Calculated properties

compound & space group & system & functional & remark & result & lab value \\
\hline
film of cubic NaF(100) on cubic GaSb(100), fit 2 & - & - & r2SCAN+rVV10 with HSE06 band edges & - & valence-band offset (NaF minus GaSb) -5.83 eV; conduction-band offset (NaF minus GaSb) 2.39 eV & - \\
ZrSc$_{2}$N$_{3}$ & #71 & - & r2SCAN & - & mean atomic volume 11.6 Å3/atom & - \\
YLa$_{3}$O$_{6}$ & #206 & oxygen vacancy, at the defect's most favorable μ limit & r2SCAN with HSE06 band edges & further charges may be stable & formation energy for E$_{F}$ in the middle of the band gap -1.79 eV & - \\
RbTaF3 & Pm-3m & -0.75% biaxial strain in the (001) plane & PBEsol & without LO-TO splitting & highest phonon wavenumber at q = 0 (without LO–TO splitting) 451 cm^-1 & - \\
Hf3TaBi2As2 & P3m1 & on the lattice of Hf3ZrBi2As2 & PBEsol & - & elastic stiffness c33 159.1 GPa; elastic stiffness c44 93.03 GPa; ν (Hill average) 0.289; longitudinal wave velocity of the polycrystalline aggregate 3.796 km/s; isotropic aggregate V$_{S}$ 2.068 km/s; Debye temperature from elastic wave velocities 245.1 K & - \\
Cr$_{3}$TiEuAs$_{5}$ & #187 & - & r2SCAN & - & mass density 6.48 g cm⁻³; energy above the convex hull of competing phases 9 meV atom⁻¹; cohesive energy 3.89 eV/atom; DOS(E$_{F}$) 0.24 per eV per atom & - \\
Rh2CoPtAl4 & R-3m & - & HISS & - & calculated E$_{g}$ 0.00 eV & - \\
Rb2KUTe4 & P2/m & - & r2SCAN+rVV10 & - & calculated minimum vertical gap between the valence and conduction bands 0.51 eV; calculated band gap in the presence of spin-orbit coupling 0.30 eV & - \\
TiZr$_{4}$ScSi$_{4}$ & #83 & - & r2SCAN & - & magnetic moment 0.12 μ_B/atom & - \\
Cd$_{3}$TeS$_{2}$ & #43 & - & r2SCAN and r2SCAN+rVV10 & - & static k value 9.8 & - \\
Ni$_{3}$Ba & #166 & [0001] axis strained uniaxially by +1% & r2SCAN & - & lowest optical phonon frequency at Γ (imaginary shown as negative) 44.97 cm^-1 & - \\
Cu2FeScO4 & P-3m1 & - & r2SCAN+U & - & magnetic moment 0.00 μ_B/atom & - \\
GaIn$_{2}$F$_{5}$ & #107 & - & HSE06 & - & calculated E$_{g}$ 3.35 eV & - \\
MnZrSnO6 & P42nm & - & r2SCAN+U & - & mean Mn on-site force constant 415 N/m; mean Zr on-site force constant 318 N/m; mean Sn on-site force constant 390 N/m; mean O on-site force constant 222 N/m & - \\
cobalt bromide (CoBr$_{2}$) & #72 & - & r2SCAN+U & - & maximum on-site magnetic moment 2.59 μB; saturation magnetization 0.00 T; energy gain of the FM state over the most stable alternative spin configuration -39.7 meV per magnetic atom & CoBr2 (P-3m1): ordered moment = 2.8 μB (for Co, neutron diffraction) \\
PdNiTe$_{3}$ & #36 & - & r2SCAN & - & optical reflectivity R at 450 nm 54 %; optical reflectivity R at 550 nm 59 %; optical reflectivity R at 633 nm 64 %; optical reflectivity R at 650 nm 64 % & - \\
SnGa$_{2}$NiO$_{6}$ & #146 & - & r2SCAN+U & - & hull distance 76 meV atom⁻¹; mass density 6.61 g cm⁻³; formation energy with SOC -1.877 eV/atom & - \\
Sn$_{5}$Ag$_{3}$Sr$_{2}$ & #72 & - & r2SCAN & - & mean atomic volume 26.5 Å3/atom & - \\
Hf$_{8}$Si & #139 & - & r2SCAN & - & average Bader volume of Hf 20.4 Å^3; average Bader volume of Si 24.8 Å^3 & - \\
Mn2CoAl & F-43m & dilute Se solute & r2SCAN & it replaces Al; with a chemical potential of -0.56 eV for the replaced atom & heat of solution ΔH$_{sol}$ from the pure element 1.30 eV & - \\
ordered BeFeGe$_{0.5}$Si$_{0.5}$O$_{4}$ & #146 & - & r2SCAN+U & - & ΔE$_{f}$ -2.36 eV/atom & - \\
PtBa$_{2}$Se & #166 & - & PBEsol & - & Debye temperature from elastic wave velocities 178.6 K & - \\
1T-zirconium diselenide & - & based on the r²SCAN-rVV10 crystal structure & QSGW & - & calculated minimum vertical gap between the valence and conduction bands 2.26 eV & smallest direct gap = 1.61 eV \\
hexagonal lanthana & #164 & hafnium–hydrogen defect pair (Hf$_\text{La}$–H$_\text{i}$) & HSE06 & a level of Hf_La–H_i(-1) may be missing; a level of Hf_La–H_i(-2) may be missing & (-1/-2) double acceptor level above the valence band 5.15 eV; (-1/-2) double acceptor level below the conduction band 0.16 eV & - \\